platinum telluride Pt2Te3 (R-3m), single copper impurity atom | r2SCAN+rVV10 (remark: it replaces Pt; with a chemical potential of -0.31 eV for the replaced atom) | ΔH_sol (elemental solute reference) 0.79 eV
calcium tin oxide CaSn2O5 (P-1) | r2SCAN meta-GGA | conduction-band effective mass 0.34 m_e
calcium palladium germanide Ca2Pd3Ge2 (Pmma) | r2SCAN meta-GGA | average volume of calcium atoms by Bader partitioning 14.6 Å3 | average volume of palladium atoms by Bader partitioning 21.2 Å3 | average volume of germanium atoms by Bader partitioning 25.2 Å3
cesium osmium oxide Cs3OsO5 (Cmcm) | r2SCAN meta-GGA | DOS effective mass md* of the conduction band 2.8 m_e | NC (300 K) 1.2e+20 cm⁻³ | spacing of the two lowest conduction bands in the spin channel of the CBM 0.26 eV | effective mass (holes) 20 m_e | mdh* 12 m_e | effective density of states in the valence band at 300 K 1e+21 cm⁻³
ScU4N5 (R-3m) | r2SCAN meta-GGA | shear modulus μ 101 GPa | Young's modulus (Y) 258 GPa
beta-indium(II) selenide | HSE06+D3 | E_f -0.59 eV/atom [experiment: InSe (R3m): formation enthalpy -118 kJ/mol (powder, 298 K, standard enthalpy from Barin's thermochemical tables)]
Ag2BSe4Tl (I-4) | DFT (PBEsol) | lowest q = 0 optical phonon frequency ν_opt (minus sign if imaginary) 18.55 cm-1
Ca-La-Cu compound Ca2LaCu (P4mm), (110) surface plane, 5.1 Å film | HSE06 hybrid DFT | density of electronic states g(E) within roughly 0.2 eV on either side of the Fermi level 0.669 states/eV per atom
Mn-Rh compound Mn2Rh (I4/mmm) | r2SCAN meta-GGA | magnetization M 0.00 μB/atom
La3NiIr2Zn3 (P-62m), (11-20) surface, ending in half a plane of Zn over 2 La | r2SCAN meta-GGA | work function Φ 2.50 eV
RaGdAgSe3 (Cmcm) | r2SCAN+rVV10 | highest spin moment in any atom-centred sphere 6.99 Bohr magnetons | stabilization energy of the best altermagnetic state over the best competing magnetic state -0.5 meV per magnetic atom
barium gallium niobium oxide Ba2GaNbO6 (Fm-3m), K replacing Ba (KBa), in the growth that favours it most | r2SCAN with HSE06 band edges | formation energy with the Fermi level at midgap 0.01 eV
lanthanum rhodium germanide La3Rh2Ge4 (C2/m) | r2SCAN meta-GGA | second-order elastic constant C46 3.2 GPa
potassium lithium titanium fluoride KLiTiF5 (P4/nmm) | r2SCAN+U | magnetization M 0.00 μB/atom
glassy silicon-nitrogen (42.9 at.% Si and 57.1 at.% N), Cu replacing Si (CuSi), mean over sites | HSE06 hybrid DFT (remark: this method missed its lab check in oxides; a learned potential made the glass; only 1 of 6 sites gave a value) | Et − EV, vertical transition -1 → 0 0.39 eV | Ec − E_vert(-1→0) 3.75 eV
GeMo2O8 (C2/m), no spin | r2SCAN+U | mean atomic volume 14.6 Å³ per atom
palladium chromium oxide PdCrO2 (R-3m) | r2SCAN+U (remark: may be too low, without LO-TO splitting) | highest lattice vibrational frequency 711 cm-1
YPSe3S (P-1) | r2SCAN+rVV10 | EFG Vzz (Y) -3.85 ×10²¹ V/m² | electric field gradient asymmetry η at the yttrium nucleus 0.50 | EFG Vzz (P) -1.73 ×10²¹ V/m² | electric field gradient asymmetry η at the phosphorus nucleus 0.32 | EFG Vzz (S) 17.1 ×10²¹ V/m² | electric field gradient asymmetry η at the sulfur nucleus 0.10
zinc titanium tin oxide ZnTi2Sn2O7 (C2/c) | r2SCAN+rVV10 | me* (6° from [101]) 0.80 m_e | electron effective mass along [010] 0.95 m_e | me* (5° from [10−1]) 1.5 m_e
strontium nickel phosphide Sr2Ni3P3 (Immm) | r2SCAN meta-GGA | volume-normalized absorption cross section of a small nanosphere in water (400–700 nm) 23 μm²/μm³ | volume-normalized absorption cross section of a small nanosphere in water (700–1350 nm) 7.9 μm²/μm³
Nb-Co-Ni compound Nb4CoNi (P4/mcc) | r2SCAN meta-GGA | EFG Vzz (Nb) -4.57 ×10²¹ V/m² | electric field gradient asymmetry η at the niobium nucleus 0.92 | Nb quadrupolar coupling constant CQ (absolute value) 35.4 MHz | maximum niobium nuclear quadrupole resonance (NQR) frequency 5.47 MHz | EFG Vzz (Co) 0.75 ×10²¹ V/m² | electric field gradient asymmetry η at the cobalt nucleus 0.00
magnesium mercury sulfide MgHgS2 (Cm), hole transport | HSE06 with spin–orbit coupling | maximum PF/τ at 300 K 8.4 ×10¹⁰ W/(m K² s) | maximum PF/τ at 600 K 26 ×10¹⁰ W/(m K² s) | maximum PF/τ at 900 K 45 ×10¹⁰ W/(m K² s)
BO4SrY (Pnma) | r2SCAN meta-GGA | first moment of the normalized strontium partial phonon density of states 150 cm-1 | first moment of the normalized yttrium partial phonon density of states 191 cm-1 | first moment of the normalized boron partial phonon density of states 882 cm-1 | first moment of the normalized oxygen partial phonon density of states 449 cm-1
KLiO (Cmce) | r2SCAN meta-GGA | frequency of the strongest IR mode 592 cm-1 | intensity of the strongest infrared line 261 km/mol | total IR intensity 1050 km/mol | highest infrared-active longitudinal optical mode frequency 694 cm-1